Task: estimate the PET-OMAD-S (machine-learned potential) result for cubic AsB (biaxially strained by +2.4% in the (111) plane).
Answer: volume 14.2 Å^3/atom
Measurements on unstrained AsB (F-43m) find a volume of 13.63 Å³/atom (diffraction).

Q: What does DFT (PBEsol) give for NbSi₄W (#65)?
A: The volume is 13.9 Å^3/atom.

Q: What does r2SCAN meta-GGA give for Nd₂O₄Pd (#139)?
A: The volume is 14.2 Å^3/atom.

Q: What does r2SCAN meta-GGA give for RaTe (#225) (spin-paired calculation)?
A: The volume is 47.9 Å^3/atom.

Q: What does r2SCAN meta-GGA give for LiCa3Al8 (P-4m2)?
A: The volume is 20.6 Å^3/atom.

Task: estimate the r2SCAN meta-GGA result for Be₃Te₄Zn (#215).
Answer: volume 24.1 Å^3/atom

Task: estimate the r2SCAN meta-GGA result for BeSi2As2 (I41/amd).
Answer: volume 19.2 Å^3/atom

Task: estimate the r2SCAN meta-GGA result for CsLuO2 (C2/c).
Answer: volume 25.5 Å^3/atom

Q: What does r2SCAN+D4 give for H3Cl3O2 (Cm)?
A: The volume is 17.5 Å^3/atom.

Q: What does DFT (PBE) give for CuO₃P (#155)?
A: The volume is 37.4 Å^3/atom.

Q: What does r2SCAN meta-GGA give for GeLi₂Sn (#123)?
A: The volume is 18.1 Å^3/atom.

Q: What does DFT (PBE) give for NbRu₂Ti (#123)?
A: The volume is 15.2 Å^3/atom.

Task: estimate the DFT-LDA result for AsIPb₂ (#38).
Answer: volume 30.5 Å^3/atom

Task: estimate the r2SCAN+rVV10 result for ClIMg (#164).
Answer: volume 28.0 Å^3/atom

Task: estimate the optB86b-vdW result for AgBr₃Ca (#164).
Answer: volume 30.2 Å^3/atom

Q: What does DFT-LDA give for HfRu₃ (#221)?
A: The volume is 14.5 Å^3/atom.

Task: estimate the r2SCAN+U result for Br₂Mn₂O (#139).
Answer: volume 22.6 Å^3/atom

Q: What does r2SCAN+rVV10 give for CdCl₆Cs₂Pd (#225)?
A: The volume is 26.9 Å^3/atom.

Q: What does r2SCAN+rVV10 give for I₃V (#63)?
A: The volume is 35.9 Å^3/atom.

Q: What does r2SCAN meta-GGA give for CsCl-type InRh (#221)?
A: The volume is 16.6 Å^3/atom.
Experimentally, it has a volume of 16.32 Å³/atom (diffraction).

Task: estimate the r2SCAN+rVV10 result for AgBa₂I₂P (#194).
Answer: volume 36.5 Å^3/atom

Task: estimate the r2SCAN meta-GGA result for MoSi₄W (#65).
Answer: volume 13.4 Å^3/atom

Task: estimate the DFT (PBE) result for Ba2GeSi (Pmmn).
Answer: volume 32.6 Å^3/atom

Task: estimate the r2SCAN+rVV10 result for LaAuO (R-3m).
Answer: volume 21.1 Å^3/atom

Task: estimate the r2SCAN+rVV10 result for CuTe₂ (#58).
Answer: volume 24.6 Å^3/atom

Task: estimate the r2SCAN meta-GGA result for KLi₃O₄Si (#1).
Answer: volume 10.9 Å^3/atom

Task: estimate the r2SCAN meta-GGA result for LaSb₂Zn (#129).
Answer: volume 26.6 Å^3/atom

Task: estimate the r2SCAN meta-GGA result for CaS₄Sc₂ (#62).
Answer: volume 20.9 Å^3/atom
When CaS4Sc2 (Pnma) is measured, the volume is 20.63 Å³/atom (diffraction).

Q: What does r2SCAN meta-GGA give for Ag₅Te₄Tl (#119) (spin-paired calculation)?
A: The volume is 27.8 Å^3/atom.

Q: What does DFT (PBEsol) give for NiW (#221)?
A: The volume is 13.1 Å^3/atom.

Q: What does DFT (PBEsol) give for ScAlN2 (P4/nmm) (+1.6% biaxial strain in the (001) plane)?
A: The volume is 10.1 Å^3/atom.

Task: estimate the r2SCAN meta-GGA result for LiGaGe (P63mc).
Answer: volume 17.1 Å^3/atom
In the lab, it shows a volume of 17.07 Å³/atom (diffraction).